crystal	symmetry	system	functional	remark	result	experiment
hcp Zn	P63/mmc	+1.5% biaxial strain in the (11-20) plane	SevenNet-l3i5 (machine-learned potential)	-	ΔE vs. the undeformed cell 1.674 meV/atom; mean in-plane normal stress in the tension-positive convention 1.150 GPa	-
Ru₃Sn₂S₂	R3̄m	-	r²SCAN	-	cell volume per atom 18 Å³ per atom	-
ordered K₁.₇₅Li₀.₂₅S	P4̄3m	-	vdW-DF2	-	cell volume per atom 33 Å³ per atom	-
Cs₂Po	P4/nmm	-	r²SCAN+rVV10	-	net spin moment 0.0 μB per atom	-
GaSb, doped with 10^19.4 cm⁻³ Zn, grown at 500 °C with anion share 0.65	-	-	VASP (PBEsol with hybrid band edges)	-	log₁₀ of the valence-band hole concentration in cm⁻³ 19.40; acceptor ionization energy 0.0107 eV; decimal logarithm of the compensation charge density in cm⁻³ 14.78; supersaturation of the dopant -0.323 eV	-
CuMnSbO₆	C2/m	-	r²SCAN	-	net spin moment 0.0 μB per atom	-
tetragonal LiBO₂	-	-	r²SCAN	-	ε∞ (polaron model input) 2.81; static dielectric constant ε0 in the Fröhlich polaron model 7.7; ⟨ħω_LO⟩ 118 meV	-
defect chalcopyrite CdAl₂S₄	I4̄	-	GGA-PBEsol	doubtful	cell volume per atom 22 Å³ per atom	volume 22.82 Å³/atom (diffraction)
Si₇O₁₃	P2₁	-	r²SCAN	-	cell volume per atom 15 Å³ per atom	-
NbZn2	Fd-3m	-	r²SCAN	-	frequency of the lowest Γ-point optical mode (negative values denote imaginary frequencies) 106.8 cm⁻¹; electron-phonon coupling constant λ 0.281; conduction-electron mean free path at room temperature 7.982 nm	-
Sr₃La	Pm3̄m	-	GGA-PBEsol	doubtful: the cell and its end members may not have kept one structure	ΔH_mix from the Fm3̄m end members Sr and La 184.3 meV/atom	-
RbClF₂	P4/mmm	-	r²SCAN+rVV10	-	cell volume per atom 21 Å³ per atom	-
HfCoGe	Pnma	spin-unpolarized	r²SCAN	-	crystallographic density Dx 11.49 g/cm³; cohesive energy per atom 5.60 eV atom⁻¹; electronic DOS g(EF) 0.69 per eV per atom	-
Mn₃GeN	Cmcm	-	GGA-PBE	-	crystallographic density Dx 7.16 g/cm³; formation energy ΔEcp relative to the most competing phases 130 meV/atom; cohesive energy per atom 4.28 eV atom⁻¹; electronic DOS g(EF) 0.63 per eV per atom	-
rocksalt HfN	Fm3̄m	-	GGA-PBEsol	-	DOS within ~0.2 eV of EF 0.301 states/eV per atom; ⟨vF⟩ 11.02 10⁵ m/s; polarization-averaged intraband plasma energy 9.318 eV; (ρλ)_avg over directions 6.507 10⁻¹⁶ Ω m²	HfN (Fm-3m): plasma energy 7.3 eV (film, 295 K, Drude-Lorentz fit to published optical spectra)
ordered Cs₀.₅K₂.₅As	P3m1	-	r²SCAN+rVV10	-	cell volume per atom 38 Å³ per atom	-
NbV₆Sb	Pmm2	-	GGA-PBE	-	crystallographic density Dx 7.20 g/cm³; formation energy ΔEcp relative to the most competing phases 63 meV/atom; cohesive energy per atom 5.31 eV atom⁻¹; electronic DOS g(EF) 0.77 per eV per atom	-
Sc₃AsSe₃	Pm3̄m	-	r²SCAN	-	cell volume per atom 23 Å³ per atom	-
Cs2RbAu3As2	R-3m	-	r²SCAN+rVV10	-	cell volume per atom 32 Å³ per atom	-
ferruccite (NaBF₄)	-	-	GGA-PBE	-	crystallographic density Dx 2.37 g/cm³; cohesive energy per atom 4.95 eV atom⁻¹	density 2.47 g/cm³ (orthorhombic)
Y₂MgSe₄	Fd3̄m	H at an interstitial site	r²SCAN+rVV10, against HSE06's band edges	-	distance of the deepest charge transition level from the closer band edge 0.79 eV; Hi donor level below the CBM 0.79 eV; acceptor level position above Ev 1.38 eV	-
Li₂CdSiS₄	I4̄2m	-	HSEsol	-	net spin moment 0.0 μB per atom	-
NaPt₃B	P6/mmm	-	r²SCAN, for the best-conducting or the mean polarisation	-	lowest plasmon energy for the electric field along the most conductive direction or averaged over directions 16.75 eV	-
RbMgH3	Pm-3m	-	r²SCAN's bands and phonons, by Fröhlich's formula	-	dimensionless Fröhlich carrier–phonon coupling (greater of αe and αh, r²SCAN phonons) 1.7	-
BaGeSi3O9	P-6c2	-	r²SCAN	-	formation energy per atom -2.9 eV atom⁻¹	-
K₂Lu₃O(PO₄)₃	P6₃/m	-	r²SCAN	-	static εr 9	-
HfMoO₄(TeO₃)	P3	-	an optimally tuned hybrid with spin-orbit coupling	-	theoretical energy gap 6.4 eV	-
PdCl2	Pnnm	-	GGA-PBE	-	theoretical energy gap 0.9 eV	-
ordered Sn₀.₅Ge₀.₅	Pm	P atom occupying a Ge lattice site (next to 2 Ge and 2 Sn), 12.5% P doping	DFT-LDA	-	DOS within ~0.4 eV of EF 0.142 states/eV per atom	-
TiNbC	R3m	-	r²SCAN	-	DOS within ~0.2 eV of EF 0.698 states/eV per atom; ⟨vF⟩ 3.488 10⁵ m/s; polarization-averaged intraband plasma energy 4.462 eV; free-carrier plasma energy in the ab plane 4.239 eV; bare c-axis plasma frequency ωp,c 4.877 eV; (ρλ)_avg over directions 10.26 10⁻¹⁶ Ω m²	-
Cs5GdSe4	Pmmn	-	GGA-PBE	-	formation energy per atom -1.3 eV atom⁻¹	-
MnRuI6	P312	-	r²SCAN+U+rVV10	-	formation energy per atom -0.4 eV atom⁻¹	-